DFT results

formula	space group	system	theory	remark	result	lab value
BaZnBe<sub>2</sub>(BO<sub>3</sub>)<sub>2</sub>F<sub>2</sub>	P-3, trigonal	at a temperature of 600 K	r²SCAN	-	κ<sub>L</sub> along a in a single 100 nm grain 3.2 W/m-K; grain-interior phonon thermal conductivity parallel to b at 100 nm grain size 3.2 W/m-K; lattice thermal conductivity along the c axis within a single 100 nm grain 1.2 W/m-K	-
LiMoO<sub>2</sub>(PO<sub>4</sub>)	P2<sub>1</sub>/c, monoclinic	-	r²SCAN	-	shortest P–O distance 1.53 Å; shortest Mo–O distance 1.68 Å; shortest Li–O distance 2.01 Å	-
Ag3SbSe4	Pmn21	-	r²SCAN+rVV10 shifted to the HSE06 gap	-	long-wavelength index of refraction 3.08; clamped-ion dielectric permittivity ε(∞) 9.46; real part of the complex refractive index at 589 nm 3.63; long-wavelength Δn 0.081; optical anisotropy Δn (589 nm) 0.984; direct optical absorption onset E<sub>onset</sub> at 1 μm⁻¹ 0.93 eV	-
ScAlO<sub>3</sub>(110)/SrMg<sub>2</sub>Sb<sub>2</sub>(10-11)	-	-	r²SCAN+rVV10 with HSE06 band edges	-	VBO (ScAlO<sub>3</sub> relative to SrMg<sub>2</sub>Sb<sub>2</sub>) -4.05 eV; CBO (ScAlO<sub>3</sub> relative to SrMg<sub>2</sub>Sb<sub>2</sub>) 1.19 eV	-
ScHfSbO<sub>6</sub>	P312, trigonal	-	SevenNet-0+D3(BJ) (machine-learned potential)	-	formation energy per atom -2.77 eV atom⁻¹	-
K<sub>2</sub>CrOF<sub>5</sub>	Cmcm, orthorhombic	-	HSE	-	calculated electronic band gap 4.16 eV	-
Ni<sub>3</sub>As<sub>2</sub>Te<sub>2</sub>	C2/m, monoclinic	-	PBEsol+DMFT	-	largest screened d-shell local moment in the paramagnetic phase 0.085 μ_B; instantaneous d-shell moment (maximum over sites) 1.006 μ_B; effective mass enhancement 1.208	-
NbIr<sub>4</sub>Zn<sub>3</sub>	P4/mmm, tetragonal	-	r²SCAN	-	unscreened intraband plasma energy 4.64 eV; lowest unscreened intraband plasma energy over electric-field directions 4.42 eV; first (lowest) plasmon energy 16.84 eV; solar energy absorption of an opaque layer 47 %; T<sub>lum</sub> (film thickness 10 nm) 18 %; spectral width of the hyperbolic regime 0.00 eV	-
Cs<sub>2</sub>UO<sub>2</sub>(P<sub>2</sub>O<sub>7</sub>)	Pmmn, orthorhombic	cesium-site vacancy, crystallographic site 4f, (x, y, z) = (0.57, 0.25, 0.49)	r²SCAN with HSE06 band edges	further charges may be stable	acceptor ionization energy (0/−) 1.59 eV; (0/−) thermodynamic transition level below the conduction band edge 2.76 eV	-
ordered MgSnAs<sub>1.5</sub>P<sub>0.5</sub>	C2, monoclinic	arsenic-site vacancy, Wyckoff position 2a (0, 0.26, 0)	DD-RSH-CAM	-	(+/0) thermodynamic transition level above the valence band edge 0.71 eV; donor ionization energy (+/0) 0.93 eV; acceptor ionization energy (0/−) 0.97 eV; (0/−) thermodynamic transition level below the conduction band edge 0.68 eV	-
TaCo<sub>2</sub>P<sub>2</sub>	P-3m1, trigonal	tellurium-for-phosphorus substitution, on 1 of 12 sublattice sites	TM	doubtful: it includes the strain energy of another functional's geometry	substitutional energy 3.03 eV	-
amorphous Ti<sub>0.69</sub>Nb<sub>0.2</sub>Si<sub>0.06</sub>La<sub>0.05</sub>O<sub>2.08</sub>	-	-	r²SCAN+rVV10	a learned potential made the glass; this method failed its lab check; its conductivities tend to be low	thermal conductivity (Allen-Feldman, 600 K) 1.20 W/m-K	-
ZnCrO<sub>4</sub>	Cmcm, orthorhombic	holes in the valence band	HSE06 + spin-orbit coupling	-	absolute Seebeck coefficient S(T = 900 K) at doping level N = 1e+18 cm⁻³ 739 uV/K; absolute Seebeck coefficient S(T = 900 K) at doping level N = 1e+19 cm⁻³ 541 uV/K; absolute Seebeck coefficient S(T = 900 K) at doping level N = 1e+20 cm⁻³ 348 uV/K; absolute Seebeck coefficient S(T = 900 K) at doping level N = 1e+21 cm⁻³ 186 uV/K	-
olivine Co<sub>2</sub>SiO<sub>4</sub>	-	-	r²SCAN+U and HSE06	-	static dielectric constant κ 8.1	-
HoPdGa	Pnma, orthorhombic	-	GGA-PBEsol	-	formation energy per atom -0.93 eV atom⁻¹	-
Ba2PtBi3	Fmmm	-	r²SCAN+rVV10	-	average volume per atom 35.4 A^3/atom	-
GaAl<sub>2</sub>Te<sub>3</sub>	C2/m, monoclinic	-	r²SCAN+rVV10	-	layer exfoliation energy 13.8 meV/Å²; E<sub>exfoliation</sub> 56 meV/atom; single-layer ionization energy (IE) 5.19 eV; E<sub>vac</sub> − E<sub>CBM</sub> (monolayer) 3.21 eV	-
ordered BaSn<sub>0.5</sub>Ge<sub>0.5</sub>	Amm2, orthorhombic	-	r²SCAN	-	interband ε<sub>2</sub> at 0.5 eV 15; interband ε<sub>2</sub> at 0.75 eV 18; interband ε<sub>2</sub> at 1 eV 6.9; interband ε<sub>2</sub> at 1.25 eV 5.0; interband ε<sub>2</sub> at 1.5 eV 6.2; interband ε<sub>2</sub> at 2 eV 15	-
MgAg<sub>2</sub>Ga<sub>4</sub>	Imm2, orthorhombic	-	r²SCAN	-	unscreened intraband plasma energy 8.34 eV; lowest unscreened intraband plasma energy over electric-field directions 6.86 eV; first (lowest) plasmon energy 12.38 eV; localized surface plasmon resonance quality factor −ε<sub>1</sub>/ε<sub>2</sub> at 633 nm 1.4; solar energy absorption of an opaque layer 17 %; T<sub>lum</sub> (film thickness 10 nm) 20 %	-
Ba<sub>2</sub>OSe	Pmn2<sub>1</sub>, orthorhombic	fluorine-for-selenium substitution	r²SCAN+rVV10 with HSE06 band edges	-	zero-phonon line for hole capture in charge state 0 2.74 eV; relaxation energy E<sub>rel</sub> (hole capture, initial charge 0) 0.90 eV; emission peak energy for radiative hole capture in charge state 0 1.85 eV; free-to-bound emission linewidth at 300 K (hole capture in charge state 0) 0.53 eV	-
Ca<sub>2</sub>ZnAsN	P2<sub>1</sub>/m, monoclinic	electrons as charge carriers	r²SCAN + spin-orbit coupling	The undoped crystal's own electrons and holes change the coefficient by 10 μV/K or more up to 10¹⁸ per cm³ at 900 K, and the second set's often at heavier doping and lower temperature too. Those values hang on the gap, and on giving electrons and holes the same relaxation time. r2SCAN usually makes a gap too narrow. HSE06 gives these bands a gap of 1.45 eV	maximum power factor divided by relaxation time at 300 K 19 ×10¹⁰ W/(m K² s); maximum power factor divided by relaxation time at 600 K 40 ×10¹⁰ W/(m K² s); maximum power factor divided by relaxation time at 900 K 55 ×10¹⁰ W/(m K² s)	-
Am<sub>2</sub>Ge<sub>2</sub>O<sub>7</sub>	Fd-3m, cubic	-	HSE	-	calculated electronic band gap 2.07 eV	-
SrAuAs	P6<sub>3</sub>/mmc, hexagonal	-	PET-OMat-S (machine-learned potential)	-	average volume per atom 25.5 A^3/atom	-
La<sub>5</sub>Mo<sub>2</sub>O<sub>12</sub>	P1, triclinic	-	r²SCAN+U	-	shortest Mo–O distance 1.89 Å; shortest La–O distance 2.42 Å	-
CrNbF<sub>6</sub>	P-1, triclinic	-	HSE	-	calculated smallest valence-to-conduction band separation at the same k-point 2.56 eV	-
Cs<sub>4</sub>SrSn<sub>3</sub>Te<sub>9</sub>	R3, rhombohedral	-	r²SCAN+rVV10	-	shortest Sn–Te distance 2.71 Å; shortest Sr–Te distance 3.33 Å; shortest Cs–Te distance 3.90 Å	-
Heusler ScPd<sub>2</sub>Sn	-	under uniaxial strain of +2% in the [001] direction	HSE03	-	calculated electronic band gap 0.00 eV	unstrained ScPd2Sn (Fm-3m): band gap = 0 eV (a metal, no gap)
Sr<sub>4</sub>Pt	Pm-3m, cubic	-	r²SCAN	-	ε<sub>1</sub> at 633 nm -8.6; absorptive part ε<sub>2</sub> of the complex permittivity for 633 nm light 6.9	-
Nb<sub>2</sub>GaC(0001)/BaO(100) interface	-	-	r²SCAN+rVV10 with HSE06 band edges	this method failed a lab check: a barrier's change between two metals on one substrate	Φ<sub>Bn</sub> 0.00 eV; Φ<sub>Bp</sub> 3.23 eV	-
Y<sub>3</sub>Pt<sub>2</sub>Si<sub>3</sub>	Cmcm, orthorhombic	-	r²SCAN	-	electronic density of states at the Fermi level N(E<sub>F</sub>) 0.25 per eV per atom	-
Hg<sub>2</sub>Se	R-3m, rhombohedral	-	r²SCAN+rVV10	-	formation energy per atom -0.08 eV atom⁻¹	-
Zr<sub>9</sub>Mo<sub>4</sub>Si	P6<sub>3</sub>/mmc, hexagonal	-	r²SCAN	-	resistivity–mean free path product along the worst axis 44.9 ×10⁻¹⁶ Ω m²	-